DFT results

When TlBa3RhO6 (space group No. 167) is calculated with r²SCAN, the calculated energy gap is 0.99 eV.

We ran GGA-PBEsol on Fr2NiH4 (space group No. 139) (with the lattice vectors of Fr2PtH4) and found that its CBM effective mass is 0.54 m_e.

When the (11-20) surface of HfTi2SiC4 (space group P3m1) (6.7 Å film) is calculated with HISS (remark: doubtful: it includes the strain energy of another functional's geometry), the surface formation energy is 1.96 J/m².

When Rb2LiNiCl6 (space group P-3m1) is calculated with r2SCAN+U+rVV10 (remark: without LO-TO splitting), the top zone-centre optical mode is 352 cm⁻¹.

When Sr3(BO3)As (space group No. 194) is calculated with Boltzmann equation in r2SCAN, the r2SCAN coherence fraction κC/(κP + κC) at 300 K is 5.09 %, the ratio of maximum to minimum directional lattice thermal conductivity at 300 K from the Boltzmann transport equation with the r2SCAN functional is 1.16, the lattice thermal conductivity along the least conductive direction at 300 K (BTE, r2SCAN) is 2.56 W/m·K, the mean relative phonon linewidth at 300 K (r2SCAN) is 2.2 % and the Tr(κL)/3 at 300 K from DFT (r2SCAN) and the Boltzmann transport equation is 2.83 W/m·K.

We ran r²SCAN on KHgBC3N3Cl (space group No. 14) and found that its average volume of potassium atoms by Bader partitioning is 21.3 Å^3, its average volume of mercury atoms by Bader partitioning is 30.1 Å^3, its average volume of boron atoms by Bader partitioning is 3.3 Å^3, its average volume of carbon atoms by Bader partitioning is 12.0 Å^3, its average volume of nitrogen atoms by Bader partitioning is 22.3 Å^3 and its average volume of chlorine atoms by Bader partitioning is 34.5 Å^3.

We ran r2SCANh on CaTa2O6 (space group No. 123) and found that its cell volume per atom is 13.3 A^3/atom. Experiment gives CaTa2O6 (Pnma) a volume of 12.41 Å³/atom (diffraction).

We ran r²SCAN on Rb5GdCr4O16 (space group No. 10) and found that its cell volume per atom is 16.5 A^3/atom.